compound  symmetry  functional  remark  compression modulus [GPa]  experiment
α-BiFeO₃  -  rVV10, Reuss's bound, as under hydrostatic pressure  -  103  bulk modulus 100 GPa (powder, synchrotron XRD in a diamond anvil cell at room temperature)
Fe3Co8NiPd  Cm  EAM (force field)  -  161  -
monoclinic Ta-W-Mo compound Ta₃WMo  No. 12  r²SCAN  -  236  -
triclinic Li₂Mn₃(BO₃)₃  No. 1  r2SCAN+U  -  89  -
triclinic FeV(P₂O₇)₂  No. 1  r2SCAN+U  -  66  -
triclinic CoSeO₄·5H₂O  No. 2  r2SCAN+U+rVV10  -  39  -
cubic thallium niobium selenide (Tl₃NbSe₄)  No. 217  r2SCAN+rVV10  -  26  -
monoclinic V-Cr-Ga compound V₄CrGa  No. 12  r²SCAN  -  123  -
cubic Sc-Mg-Pt compound Sc₃MgPt₂  No. 227  r²SCAN  -  103  -
orthorhombic CrAsO₄  No. 63  r2SCAN+U  -  116  -
orthorhombic copper platinum oxide (CuPtO₂)  No. 53  r2SCAN+U  -  182  -
orthorhombic tungsten molybdenum oxide (WMoO₆)  No. 38  r²SCAN  -  130  -
orthorhombic Al₂TeO₆  No. 60  r²SCAN  -  229  -
orthorhombic Ti-W-Ga compound TiW₂Ga₃  No. 65  r²SCAN  -  174  -
zircon-type LuPO₄  -  vdW-DF3-opt2  -  157  bulk modulus 184 GPa (powder, high-pressure X-ray diffraction)
tetragonal Rh-Zn compound RhZn₄  No. 87  r²SCAN  -  133  -
orthorhombic Al₈Sb₇As  No. 42  GGA-PBEsol  -  56  -
orthorhombic Pd-Al compound Pd₅Al₆  No. 71  r²SCAN  -  152  -
FeAl  Pm-3m  r2SCAN, Reuss's bound, as under hydrostatic pressure  -  105  bulk modulus 138 GPa (298 K, isothermal)
LiBaN  Pnma  r2SCAN+rVV10  -  45  -
cubic Tc-Be compound TcBe₂₂  No. 227  r²SCAN  -  137  -
tetragonal LaMo₂Si₂N  No. 139  SevenNet-l3i5 (machine-learned potential)  doubtful: the cell is unstable against strain in DFT  179  -
corundum-type Ti₂O₃  -  r2SCAN+D4  -  234  bulk modulus 207.29 GPa (α-Al2O3 type, 300 K, adiabatic, Hill average of single-crystal constants, ultrasonic pulse)
antiperovskite Mn₃AgN  No. 221  r²SCAN  -  133  -